DFT results

r2SCAN+rVV10 run on amorphous Hf0.58Al0.42OxNy (N/(N+O) = 0.35) (remark: a learned potential made the glass) finished: minimum thermal conductivity at 300 K (Cahill-Pohl model) = 1.0 W/(m K), Cahill-Pohl lower limit to the thermal conductivity at high T = 1.2 W/(m K), longitudinal sound velocity = 5.46 km s⁻¹, transverse sound velocity = 2.93 km s⁻¹
r2SCAN+rVV10 run on C16H14Br2N2O2 (P21/c) finished: formation energy per atom = -0.15 eV/atom
r2SCAN+SOC run on CoRh2Pd (R3m, rhombohedral) finished: magnetocrystalline anisotropy K = 0.45 MJ/m³
r2SCAN run on Cr3Si-type V3Pt, -3% uniaxial deformation along [111], cell otherwise fixed (remark: doubtful) finished: strain energy Es = 14.41 meV atom⁻¹
DD-RSH-CAM run on alpha-La2S3, Mg_La center, crystallographic site 4c, frac. coords. [0.26, 0.25, 0.96] finished: ε(+1/-1) − Ev = 1.05 eV, Ec − ε(+1/-1) = 0.87 eV
r2SCAN run on KS6Br (P-1) finished: r2SCAN gap without SOC = 2.39 eV
mTASK run on LiZrNiIn (P4/nmm, tetragonal) finished: D(E) averaged from about 0.2 eV below to about 0.2 eV above EF = 0.384 states/eV per atom
r2SCAN+SOC run on C18H12F4 (P-1, triclinic) finished: spin splitting of the valence band = 0.00 meV, valence-band spin-splitting strength αv = 0.00 eV Å, conduction-band spin splitting = 0.00 meV, k-linear conduction-band spin-splitting coefficient = 0.00 eV Å
r2SCAN+rVV10 run on Au3Sb2F18 (P2_1/c, monoclinic) finished: energy separation to the next valence band of the same spin = 0.51 eV
r2SCAN+U run on CuMnSbO6 (P42nm) finished: computed E_gap = 0.61 eV
r2SCAN run on Y6In2Ga (P-62m, hexagonal) finished: theoretical density = 5.36 g/cm³
HSE06 run on MnSe (P-3m1, trigonal), (0001)-plane biaxial strain: -1% finished: computed direct gap Eg,dir = 2.780 eV, maximum spin magnetic moment on a single atom = 4.400 μ_B, median optical transition energy E_med = 6.362 eV; vs measured: MnSe (F-43m): band gap = 3.4 eV (film)
r2SCAN run on LaRh2GaSn (P4/nmm) finished: occupation n_5p per Sn atom = 2.6, Sn 5p-band center vs. EF (occupied states) = -3.10 eV
r2SCAN run on NaLa(NH2)4 (Cc, monoclinic) finished: me* (DOS) = 0.49 m_0, effective density of states at the conduction band edge at 300 K = 8.5e+18 cm^-3, energy separation between the two lowest conduction bands = 1.18 eV, effective mass of holes = 6.5 m_0, valence-band density-of-states effective mass = 7.8 m_0, Nv at 300 K = 5.5e+20 cm^-3
SevenNet-l3i5 (machine-learned potential) run on TiTaNiAu (P4mm, tetragonal) finished: lowest optical-branch frequency at the BZ center (negative for an imaginary mode) = 76.48 cm⁻¹
r2SCAN run on KSr4(BO3)3 (Ama2) finished: 1D u_rms(K) at 298 K = 0.136 Å, 1D u_rms(Sr) at 298 K = 0.082 Å, 1D u_rms(B) at 298 K = 0.081 Å, 1D u_rms(O) at 298 K = 0.101 Å
r2SCAN run on Fe5Sn (Cmmm, orthorhombic) finished: N(EF) including spin-orbit coupling = 0.67 per eV per atom
r2SCAN run on HfCoAl3 (Pnma) finished: unscreened Drude ħω_p = 3.19 eV, lowest principal unscreened plasma frequency = 2.16 eV, lowest plasmon excitation energy = 17.32 eV, solar absorptance αs (opaque) = 47 %, daylight transmittance of a 10 nm film = 27 %, energy width ΔE of the hyperbolic window = 0.00 eV
Boltzmann equation in PET-MAD, on a structure that the potential relaxed and DFT didn't, with Cs's mass set to 39.1 run on CsLiSc2Si4O12 (C2/m), temperature: 300, mass of: Cs, mass: 39.1 finished: MLIP-BTE ⟨κl⟩ at 300 K with one element assigned a different mass = 8.15 W/(m K), lattice thermal conductivity along the most conductive direction at 300 K from the Boltzmann transport equation (machine-learned potential, atomic mass of one element changed) = 12.24 W/(m K), average isotopically pure lattice thermal conductivity at 300 K (BTE, machine-learning potential, atomic mass of one element changed) = 8.20 W/(m K)
r2SCAN+rVV10 run on C6H6IN (P32) finished: energy above the convex hull = 246 meV atom⁻¹, E_coh per atom = 4.77 eV/atom, theoretical density = 2.28 g/cm³, formation energy with SOC = -0.013 eV/atom
HSE06 run on clinopyroxene NaScGe2O6 finished: atomic volume = 12.6 Å^3/atom; vs measured: volume = 12.38 Å³/atom (293 K, diffraction)
r2SCAN run on Fr2C2O4·H2O (C2/c) finished: energy above the convex hull = 45 meV atom⁻¹, theoretical density = 4.78 g/cm³, formation energy with SOC = -1.471 eV/atom
r2SCAN run on Ba2Zn4GaSi3 (P-4m2, tetragonal) finished: reflectance at 450 nm = 55 %, reflectance at 550 nm = 48 %, reflectance at 633 nm = 46 %, reflectance at 650 nm = 46 %
r2SCAN+rVV10 run on Ge2Sb2Te5 (Cm, monoclinic), Mössbauer signal from 121Sb nuclei finished: ⟨δ⟩ relative to InSb = -5.44 mm/s
r2SCAN+SOC run on LiNiH3 (Pm-3m, cubic), conduction electrons (remark: The undoped crystal's own electrons and holes change the coefficient by 10 μV/K or more up to 10²¹ per cm³ at 300 K, up to 10²¹ at 600 K and up to 10²¹ at 900 K, and the second set's often at heavier doping and lower temperature too. Those values hang on the overlap, and on giving electrons and holes the same relaxation time. r2SCAN can close a real gap. HSE06 gives these bands no gap) finished: Seebeck coefficient at 600 K and a carrier concentration of 1e+18 cm⁻³ = -4 uV/K, Seebeck coefficient at 600 K and a carrier concentration of 1e+19 cm⁻³ = -4 uV/K, Seebeck coefficient at 600 K and a carrier concentration of 1e+20 cm⁻³ = -4 uV/K, Seebeck coefficient at 600 K and a carrier concentration of 1e+21 cm⁻³ = -3 uV/K
r2SCAN run on Fe3Ir (P2/m, monoclinic) finished: spontaneous magnetization = 2.17 T, spin polarization at EF = -13 %
HSE06 run on MnAlGeO5 (Pnnm, orthorhombic) finished: maximum magnitude of the atomic-sphere moment μ(Mn) = 3.30 μ_B
r2SCAN run on Nb2MnSi2 (P4/mbm, tetragonal) finished: average volume of niobium atoms by Bader partitioning = 14.7 Å3, average volume of manganese atoms by Bader partitioning = 13.1 Å3, average volume of silicon atoms by Bader partitioning = 16.2 Å3
r2SCAN run on Ag2Zn5Ga (I4mm, tetragonal) finished: N_4d(EF) of Ag in states/(eV·Ag atom) = 0.043, N_3d(EF) of Zn in states/(eV·Zn atom) = 0.006, N_4s(EF) of Ga in states/(eV·Ga atom) = 0.089, N_4p(EF) of Ga in states/(eV·Ga atom) = 0.27
r2SCAN run on Ba2B2O5 (P-1, triclinic) finished: average self-force constant of Ba = 103 N/m, average self-force constant of B = 609 N/m, average self-force constant of O = 313 N/m
r2SCAN with HSE06 band edges run on LiAg2PS4 (I-42m, tetragonal), V_S center finished: ZPL position for electron capture by a center of charge +1 = 2.19 eV, relaxation energy for electron capture in charge state +1 = 0.66 eV, avg. phonon energy (e⁻ capture at q = +1) = 41 meV, lower-bound Huang-Rhys factor for capture of an electron by the defect with charge +1 = 16.1, classical energy barrier to non-radiative electron capture by the defect in charge state +1 = 0.88 eV, peak photon energy emitted if electron capture by the +1 charge state is radiative = 1.53 eV
r2SCAN with HSE06 band edges run on Y2MoO3(SeO3)3 (P-1), C on O's site, site 2i at 0.08 0.6 0.38, in the growth that favours it most (remark: further charges may be stable) finished: formation energy at the VBM for charge state -2 = 12.71 eV